Ga7 P7 Si2 (space group Pmm2, No. 25) by r²SCAN → mass density 3.90 g cm⁻³, E_compound − E_competing phases 20 meV per atom, E_coh per atom 3.75 eV per atom
WTaGe2Si2 (space group P4/mmm) by GGA-PBE → density of states within about 0.2 eV of the Fermi energy 0.261 states/eV per atom
Ba4Mn3N6 (space group Pbcn) by r²SCAN → formation energy -0.83 eV per atom
hcp Ag, uniaxial [1-100] strain of +1% by GGA-PBEsol → lattice parameter along the a axis 2.889 Å, unit cell dimension c 4.673 Å, mass density 10.69 g cm⁻³, average nearest-neighbor distance 2.857 Å, smallest first-neighbour distance of silver 2.857 Å, distance from silver to the furthest atom in its first coordination sphere 2.889 Å; vs experiment: unstrained Ag (P63/mmc): a = 2.93, c = 4.79 Å (diffraction); unstrained Ag (cubic close-packed, Fm-3m): density 10.5 g/cm³
Ba1 Ge1 Mg4 Sb2 (space group P4/mmm, No. 123), element: Ba by PBEsol, harmonic → Ba RMS thermal displacement per Cartesian direction at 298 K from PBEsol 0.146 Å
lanthanum iodide (LaI3) (space group P63/m, No. 176) by GGA-PBE → mean atomic volume 41.4 Å^3/atom
tin aluminum carbide (SnAl2C2) (space group P-3m1, No. 164) by SevenNet-l3i5 (machine-learned potential) → single-crystal elastic constant C44 4.32 GPa, Poisson's ratio (Voigt–Reuss–Hill average) 0.374
Al1 Ba2 O6 Sb1 (space group Fm-3m, No. 225) by GGA-PBE → mean atomic volume 13.0 Å^3/atom